First-principles data

yttrium oxytelluride in I4/mmm, no. 139, under an applied pressure of 2.5 GPa by PET-MAD-S 1.6 (machine-learned potential) => average κL at 300 K 14.26 W m⁻¹ K⁻¹, κ_lat ⊥ c at 300 K 17.44 W m⁻¹ K⁻¹, κL along the c axis at 300 K 7.891 W m⁻¹ K⁻¹, lattice thermal conductivity (κxx + κyy + κzz)/3 at 300 K with one isotope per element 14.67 W m⁻¹ K⁻¹
ferroelectric lithium tantalate by PBEsol (remark: doubtful: two programs disagree under PBEsol) => average κL at 300 K 5.901 W m⁻¹ K⁻¹, κ_lat ⊥ c at 300 K 5.198 W m⁻¹ K⁻¹, lattice thermal conductivity (κxx + κyy + κzz)/3 at 300 K with one isotope per element 5.912 W m⁻¹ K⁻¹; vs observed: thermal conductivity = 4.4 W/(m K) (trigonal), thermal conductivity = 4.4 W/(m K) (298 K)
B4 magnesia by PBEsol => average κL at 300 K 96.61 W m⁻¹ K⁻¹, κ_lat ⊥ c at 300 K 87.98 W m⁻¹ K⁻¹, κL along the c axis at 300 K 113.9 W m⁻¹ K⁻¹, lattice thermal conductivity (κxx + κyy + κzz)/3 at 300 K with one isotope per element 106.1 W m⁻¹ K⁻¹; vs observed: MgO (Fm-3m): thermal conductivity = 38 W/(m K) (ceramic, 298 K), thermal conductivity = 53 W/(m K) (300 K, time-domain thermoreflectance), thermal conductivity = 60 W/(m K) (295 K)
zinc-blende gallium(III) phosphide by r²SCAN (remark: doubtful) => average κL at 300 K 103.0 W m⁻¹ K⁻¹, lattice thermal conductivity (κxx + κyy + κzz)/3 at 300 K with one isotope per element 114.3 W m⁻¹ K⁻¹; vs observed: thermal conductivity = 75.2 W/(m K) (300 K)